Calculated properties

At the r²SCAN level, Ir5Fe [Cmmm, orthorhombic] shows a normalized volume derivative of the magnetic moment, (V/M)(dM/dV) of 0.94 and a bulk modulus of 325 GPa.

At the HSE06 level, CuKO [I4/mmm, tetragonal] (+1.5% (001) biaxial strain) shows a lowest optical phonon frequency at Γ (imaginary shown as negative) of 65.48 cm^-1.

According to r2SCAN+U, FeMgCuO3 [P4/nmm, tetragonal] has a theoretical band gap of 0.00 eV.

According to PBEsol, InAg2Lu [Fm-3m, cubic] has a DOS within ~0.2 eV of EF of 0.343 states/eV per atom, a mean Fermi speed of 7.691 10⁵ m/s, a Drude ħω_p (rms average over x, y and z) of 5.173 eV and a directionally averaged resistivity–mean free path product of 14.80 10⁻¹⁶ Ω m².

At the HSE06 level, Pb2BeSSe2 [P-3m1, trigonal] shows a theoretical band gap of 0.00 eV.

At the r²SCAN level, ordered Cd0.25Zn0.75Se [Pmm2, orthorhombic] shows a theoretical smallest direct gap of 1.536 eV. Measurements on Cd0.25Zn0.75Se (alloy, F-43m) find a band gap of 2.46 eV (film, 15 K, photoluminescence).

At the r2SCAN+U level, TaZrMn2O8 [Cmmm, orthorhombic] (remark: metallic, and in good metals electrons carry most of the heat) shows a ratio of bulk to shear moduli (K/G) of 2.09, a longitudinal speed of sound of 7.18 km/s, a transverse sound velocity of 3.88 km/s, a mean sound velocity vm of 4.33 km/s, a θD of 577 K and a minimum lattice contribution to the thermal conductivity of 1.7 W/mK.

At the r2SCAN+rVV10 level, C20H14O2S2 [C2/c, monoclinic] shows an effective electron mass in the a direction of 5.9 m0, an electron m* (∥ b) of 9.1 m0 and an effective mass of electrons along the ab-plane normal of 28 m0.

According to r²SCAN, Ir3PdAl4 [P4/mmm] has a bare Drude plasma energy of 4.51 eV, a smallest principal Drude plasma energy ħω_p of 4.07 eV, a lowest bulk plasmon energy of 21.22 eV, a plasmonic quality factor −ε1/ε2 at 633 nm of 0.23, a solar absorptance of an opaque sample of 42 % and a fraction of daylight transmitted by a 10-nm-thick film of 41 %.

At the PBEsol level, LuY2ScO6 [P3m1, trigonal] shows an electron effective mass of 1.19 m0.

At the r²SCAN level, AlDy [Pbcm, orthorhombic] shows a ħω_ph at 50% of cumulative ρ(77 K) of 10 meV.

According to r²SCAN, Sc5SbSe4 [Immm, orthorhombic] has a formation energy per atom of -1.66 eV per atom.

At the r2SCAN shifted to the HSE06 gap level, CdBe2BaH8 [P-3m1, trigonal] shows a n(E ⊥ c) at 589 nm of 1.87 and a real part of the refractive index for E ∥ c at 589 nm of 1.91.

At the LDA level, BiCs2F6 [P-3m1, trigonal] (remark: doubtful: the average over energy may be far from the value at the Fermi level itself, and can even change the other way) shows a DOS within ~0.4 eV of EF of 0.303 states/eV per atom.

According to r2SCAN+SOC, Pb3Li14K2O14 [Immm, orthorhombic] has a spin-splitting energy ΔE (VB) of 0.00 meV, a spin-splitting coefficient αVB of 0.00 eV Å, a conduction-electron spin splitting of 0.00 meV and a spin-splitting coefficient αCB of 0.00 eV Å.

At the r²SCAN level, the RuLaGe3(100) surface [I4mm, tetragonal] (terminated by RuLaGe3 over RuLaGe3) shows a Δz of surface La (positive away from the slab center) of -0.21 Å and a Δz of surface Ru (positive away from the slab center) of -0.08 Å.

According to PBEsol, VZrTi2Ge2 [P-4m2, tetragonal] (-0.5% (001) biaxial strain) has a DOS within ~0.2 eV of EF of 0.857 states/eV per atom, a strain energy Es of 0.633 meV/atom and an average in-plane stress (tensile positive) of -1.345 GPa.

According to r²SCAN, HfY2As3 [P-3m1, trigonal] has a L* value of 65, an a* of -3, a CIELAB yellow-blue coordinate b* of -5 and a chroma C* of 6.

According to r2SCAN+SOC, D022 Mn3Ge has a magnetization due to electron spin of 0.27 T. When Mn3Ge (I4/mmm) is measured, the saturation magnetisation is 0.09 T (D0_22, 298 K).

At the PBEsol level, Ga2CuPSe2 [I-4m2, tetragonal] shows a shear modulus (VRH average) of 36.03 GPa, an E_Hill of 93.24 GPa, an elastic constant C11 of 131.4 GPa, an elastic constant C12 of 34.63 GPa and an elastic constant C13 of 59.82 GPa.

According to r²SCAN, ZnGeO3 [Amm2] (+0.8% uniaxial strain along [010]) has an εs of 6.5.

According to HLE16, BN [P-6m2, hexagonal] (uniaxial [1-100] strain of +1%) has a theoretical smallest direct gap of 5.301 eV. When BN (hexagonal (layered), P63/mmc) is measured, the smallest direct gap is 6.42 eV (film, 300 K, photocurrent excitation spectroscopy).

According to r2SCAN+rVV10, GeTeSe [Pna21, orthorhombic] has a magnetic moment of 0.00 μ_B/atom.

At the r2SCAN+rVV10 level, C16H14Cl2N2O2 [P21/c, monoclinic] shows a theoretical direct gap Eg^dir of 3.90 eV.